Calculated properties

r2SCAN gives In2 Pd5 Y1 in I4/mmm, tetragonal a bulk modulus of 134 GPa. r2SCAN gives P1 Ta1 V1 in Pnma, orthorhombic a bulk modulus of 241 GPa. r2SCAN gives Au3 Ca2 Sn1 in Pmm2, orthorhombic a bulk modulus of 63 GPa. r2SCAN predicts that Ga2 Li1 Mn1 Ni4 in Pmmm, orthorhombic has a bulk modulus of 134 GPa. PBEsol predicts that HgZn2S2Te in Imm2 has a bulk modulus of 62 GPa. PBEsol predicts that Ba2 O5 Sc2 in C2/m, monoclinic has a bulk modulus of 86 GPa. PET-OMat-S (machine-learned potential) gives Hf1 Ti2 Zn3 in P-3m1, trigonal a bulk modulus of 113 GPa. r2SCAN predicts that C1 Fe2 P2 Sc2 in C2/m, monoclinic has a bulk modulus of 116 GPa. r2SCAN predicts that Ni1 Sn1 in P6/mmm, hexagonal has a bulk modulus of 125 GPa. PBEsol gives Ru2PS3 in P21 a bulk modulus of 189 GPa. r2SCAN gives Pd3 Sr3 Zn8 in Immm, orthorhombic a bulk modulus of 47 GPa. r2SCAN predicts that B2 Fe5 Hf1 in Immm, orthorhombic has a bulk modulus of 207 GPa. r2SCAN gives Sc2 Sn5 in Pmmn, orthorhombic a bulk modulus of 67 GPa. r2SCAN predicts that Gd2 O3 in R-3m, rhombohedral has a bulk modulus of 135 GPa. In experiments on Gd2 O3 (Ia-3), the bulk modulus is 125 GPa (powder, equation of state). PET-OMat, Reuss's bound at 300 K, on a structure that the potential relaxed and DFT didn't predicts that dioptase (CuSiO3·H2O) has a bulk modulus of 85 GPa. r2SCAN predicts that Al4 Fe1 Sc1 in Pmma, orthorhombic has a bulk modulus of 98 GPa.